Calculated properties

Q: What does r2SCAN give for cubic Mg$_{23}$Ce$_{6}$Si (Fm$\bar{3}$m)?
A: The atomic volume is 25.8 A^3/atom.
In experiments on Mg23Ce6Si (Fm-3m), the volume is 25.86 Å³/atom (298 K, diffraction).

Task: estimate the r2SCAN result for Zr4Nb2Ge3C3 (C2/c).
Answer: number of electrons in occupied 4d states per Zr atom 3.0, zirconium 4d band centre (filled states only, Fermi level at zero) -3.07 eV, number of electrons in occupied 4d states per Nb atom 4.1, niobium 4d band centre (filled states only, Fermi level at zero) -3.23 eV, number of electrons in occupied 4s states per Ge atom 1.4 and germanium 4s band centre (filled states only, Fermi level at zero) -8.86 eV

Q: What does r2SCAN+U shifted to the HSE06 gap give for monoclinic TaTi$_{5}$O$_{12}$ (C2/m)?
A: The refractive index extrapolated to infinite wavelength is 2.61, the high-frequency relative permittivity is 6.81, the double refraction at long wavelengths is 0.619, the 589 nm birefringence is 1.079, the direct optical absorption onset E$_{onset}$ at 1 μm⁻¹ is 1.01 eV and the computed excess of the optical onset over the energy gap is 0.31 eV.

Q: What does r2SCAN give for monoclinic AlNaTe$_{2}$ (C2/m)?
A: The theoretical density is 3.49 g/cm3, the formation energy ΔE$_{cp}$ relative to the most competing phases is 38 meV/atom and the cohesive energy is 3.10 eV atom⁻¹.

Q: What does r2SCAN give for orthorhombic Ga$_{6}$Y$_{5}$ (Cmmm)?
A: The plasma frequency ω$_{p}$ is 2.76 eV, the RMS Fermi velocity is 3.74 ×10⁵ m/s, the resistivity–mean free path product (ρλ) is 25.5 ×10⁻¹⁶ Ω m², the smallest principal plasma frequency is 1.72 eV, the largest principal plasma frequency is 3.45 eV and the ρλ along the most favorable axis is 16.3 ×10⁻¹⁶ Ω m².

Q: What does r2SCAN give for hexagonal CrCsH$_{3}$ (P6$_{3}$/mmc)?
A: The number of electrons in occupied 5p states per Cs atom is 6.0, the cesium 5p band centre (filled states only, Fermi level at zero) is -10.68 eV, the number of electrons in occupied 3d states per Cr atom is 4.9, the chromium 3d band centre (filled states only, Fermi level at zero) is -2.71 eV, the number of electrons in occupied 1s states per H atom is 1.4 and the hydrogen 1s band centre (filled states only, Fermi level at zero) is -4.97 eV.

Task: estimate the LDA result for tetragonal CS$_{2}$ (P4$_{2}$/mnm).
Answer: computed band gap E$_{g}$ 3.14 eV

Q: What does r2SCAN give for tetragonal Sn$_{2}$PdRh$_{2}$ (P4/mbm)?
A: The electric field gradient (EFG) V$_{zz}$ at tin nuclei is -10.7 ×10²¹ V/m² and the EFG asymmetry (Sn) is 0.73.

Task: estimate the r2SCAN+rVV10 shifted to the HSE06 gap result for trigonal ReAgTlCl$_{6}$ (P$\bar{3}$1c).
Answer: computed excess of the optical onset over the energy gap 0.13 eV, direct optical absorption onset E$_{onset}$ at 10 μm⁻¹ 2.87 eV, α$_{direct}$ at λ = 589 nm 0.00 per μm and ideal solar cell efficiency η (thickness L = 0.5 μm, direct absorption) 8.0 %

Q: What does r2SCAN+rVV10 give for BaZnTiSe4 (P4/nbm)?
A: The Ba root mean square displacement (1D RMSD) at 298 K is 0.130 Å, the Zn root mean square displacement (1D RMSD) at 298 K is 0.124 Å, the Ti root mean square displacement (1D RMSD) at 298 K is 0.102 Å and the Se root mean square displacement (1D RMSD) at 298 K is 0.117 Å.

Q: What does r2SCAN give for tetragonal GaIr$_{2}$BaSi (P4/nmm)?
A: The EFG asymmetry (Ba) is 0.00, the electric field gradient (EFG) V$_{zz}$ at gallium nuclei is -0.14 ×10²¹ V/m² and the EFG asymmetry (Ga) is 0.00.

Task: estimate the r2SCAN result for tetragonal MgBa$_{2}$Si$_{2}$O$_{7}$.
Answer: pressure coefficient dω/dp of the highest optical phonon 9.2 cm-1/GPa, mode gamma of the highest-energy phonon 0.84, minimum mode Grüneisen parameter for frequencies at or above 50 cm-1 0.14 and B 90 GPa
In the lab, MgBa2Si2O7 (C2/c) shows a bulk modulus of 85 GPa (high-pressure synchrotron X-ray diffraction).

Task: estimate the r2SCAN+SOC result for K2SrIn (P4/mmm) (remark: doubtful).
Answer: Fermi-surface average of v$_{F}$ 2.812 10⁵ m/s

Q: What does r2SCAN+rVV10 give for In(101) on top of NbB(010) (CrB structure)?
A: The W$_{sep}$ is 3.06 J/m^2, the adhesion energy W$_{ad}$ (capped at twice the metal's surface energy) is 1.03 J/m^2, the Young contact angle θ$_{Y}$ is 0 ° and the interfacial distance is 2.09 Å.

Task: estimate the r2SCAN-L result for tetragonal NaBrF (I4/mmm).
Answer: atomic volume 19.1 A^3/atom

Task: estimate the r2SCAN+rVV10 result for orthorhombic InPtTe (Pbca).
Answer: E$_{f}$ -0.54 eV atom⁻¹